Computed values

Compound, Symmetry, Case, Method, Remark, Result, experiment
Al2GaAgLi4, "P-4m2, no. 115", -, DFT-r2SCAN, -, V/N 15.2 Å³ per atom, -
Bi4La5As, "I4/mmm, no. 139", -, r²SCAN+rVV10, -, σ_abs/V for a small spherical nanoparticle in water at λ = 400–700 nm 10 μm²/μm³; σ_abs/V for a small spherical nanoparticle in water at λ = 700–1350 nm 4.8 μm²/μm³, -
IrRu2LaB2, "Cmmm, no. 65", -, DFT-r2SCAN, -, highest pure quadrupole resonance frequency of boron 0.076 MHz, -
Rh5LaP2, "Immm, no. 71", -, DFT-r2SCAN, -, N(E_F) 0.56 per eV per atom, -
WLaN3, "R3c, no. 161", electron transport, HSE06 with spin–orbit coupling, -, absolute Seebeck coefficient S(T = 900 K) at doping level N = 1e+18 cm⁻³ -741 μV/K; absolute Seebeck coefficient S(T = 900 K) at doping level N = 1e+19 cm⁻³ -543 μV/K; absolute Seebeck coefficient S(T = 900 K) at doping level N = 1e+20 cm⁻³ -345 μV/K; absolute Seebeck coefficient S(T = 900 K) at doping level N = 1e+21 cm⁻³ -158 μV/K, -
AuPd4W, "Pmmm, no. 47", -, DFT-r2SCAN, -, CIELAB lightness L* 84; CIE 1976 a* coordinate 0.00; color parameter b* 1; C* 1, -
Th2O8As2, "Cm, no. 8", -, DFT-r2SCAN, -, V/N 15.3 Å³ per atom, -
C5FeO5, "C2/c, no. 15", under an applied pressure of 4.5 GPa, HSE06+BSE, -, energy of the lowest optically active exciton 2.841 eV, -
SrS3, "Aea2, no. 41", -, r²SCAN+rVV10, -, hole effective mass along the a axis 0.66 m_e; m_h* along b 0.71 m_e; effective hole mass along the crystallographic c axis 0.95 m_e, -
Pb3MgS3Se, "Cm, no. 8", -, DFT-HSE06, -, calculated energy band gap 1.31 eV, -
hexagonal La2O3, -, complex of Y replacing La and Y replacing La, DFT-HSE06, -, spin magnetic moment in the +1 charge state 1 μ_B; spin magnetic moment in the 0 charge state 0 μ_B; spin magnetic moment in the -1 charge state 1 μ_B, -
TmOI, "P4/nmm, no. 129", H at an interstitial site, r²SCAN+rVV10 with HSE06 band edges, 4f levels left out, (+1/-1) charge transition level above the VBM 2.12 eV; (+1/-1) charge transition level below the CBM 2.15 eV, -
Y4Al2P, C2/m, -, DFT-r2SCAN, -, Y 4d PDOS at E_F (states/eV/Y atom) 0.87; Al 3p PDOS at E_F (states/eV/Al atom) 0.36; P 3p PDOS at E_F (states/eV/P atom) 0.069, -
Ti2Pd4Au3, C2/m, -, DFT-r2SCAN, -, C46 0.5 GPa, -
rhombohedral Bi2Se3, "R-3m, no. 166", p-type carriers, r²SCAN with spin–orbit coupling, "The undoped crystal's own electrons and holes change the coefficient by 10 μV/K or more up to 10¹⁸ per cm³ at 300 K, up to 10¹⁹ at 600 K and up to 10²⁰ at 900 K, and the second set's often at heavier doping and lower temperature too. Those values, of which some even have their sign reversed, hang on the gap, and on giving electrons and holes the same relaxation time. r2SCAN usually makes a gap too narrow. HSE06 gives these bands a gap of 0.09 eV", absolute Seebeck coefficient S(T = 900 K) at doping level N = 1e+20 cm⁻³ 246 μV/K; absolute Seebeck coefficient S(T = 900 K) at doping level N = 1e+21 cm⁻³ 145 μV/K, -
TaKO3, "Pm-3m, no. 221", at the r2SCAN geometry, PBE0, -, calculated direct gap E_g^dir 4.96 eV, "smallest direct gap 4.15 eV (295 K, spectroscopic ellipsometry)"
CaPb2WO6, P21/c, -, DFT-r2SCAN, -, Pb 6s orbital occupancy per atom 1.9; centre of gravity of the occupied Pb 6s states with respect to the top of the valence band -5.86 eV; Pb 6p orbital occupancy per atom 0.9; centre of gravity of the occupied Pb 6p states with respect to the top of the valence band -3.34 eV; W 5d orbital occupancy per atom 3.0; centre of gravity of the occupied W 5d states with respect to the top of the valence band -4.56 eV, -
stannite-type SnZnCu2Se4, -, electron transport, r²SCAN with spin–orbit coupling, "The undoped crystal's own electrons and holes change the coefficient by 10 μV/K or more up to 10¹⁸ per cm³ at 300 K, up to 10¹⁹ at 600 K and up to 10²⁰ at 900 K, and the second set's often at heavier doping and lower temperature too. Those values hang on the gap, and on giving electrons and holes the same relaxation time. r2SCAN usually makes a gap too narrow. HSE06 gives these bands a gap of 0.57 eV", maximum PF/τ at 600 K with a Seebeck coefficient of at least 100 μV/K in magnitude 13 ×10¹⁰ W/(m K² s), -
TaRu2Cu, I-4m2, -, r²SCAN+rVV10, -, density of electronic states g(E) within roughly 0.2 eV on either side of the Fermi level 1.148 states/eV per atom; Fermi-surface average of v_F 2.357 10⁵ m/s, -
Ag3IrSc4, "R-3m, no. 166", "neutral Sc vacancy defect (next to 5 Ag, 3 Ir and 6 Sc), 32 atoms/cell", DFT-r2SCAN, -, mean outward NN displacement Δr around the defect -0.014 Å; maximum displacement of a host atom from its unrelaxed position 0.252 Å, -
amorphous Si0.69La0.21Al0.1O0.738N0.738, -, -, r²SCAN+rVV10, a learned potential made the glass, mass density 3.83 g cm⁻³, -
Ir(001)/Al2O3(0001) (corundum structure) stack, -, -, r²SCAN+rVV10, -, interface spacing 1.96 Å, -
Mo6AgSe4S4, "P1, no. 1", -, DFT-r2SCAN, -, Ag 4d orbital occupancy per atom 9.8; DOS-weighted average of E − E_F over occupied Ag 4d states -3.95 eV; Mo 4d orbital occupancy per atom 5.2; DOS-weighted average of E − E_F over occupied Mo 4d states -2.60 eV; Se 4p orbital occupancy per atom 4.4; DOS-weighted average of E − E_F over occupied Se 4p states -3.24 eV, -
Ni2Ga2Al, P-3m1, -, DFT-r2SCAN, -, NN Ni–Ga separation 2.41 Å; NN Ni–Al separation 2.42 Å, -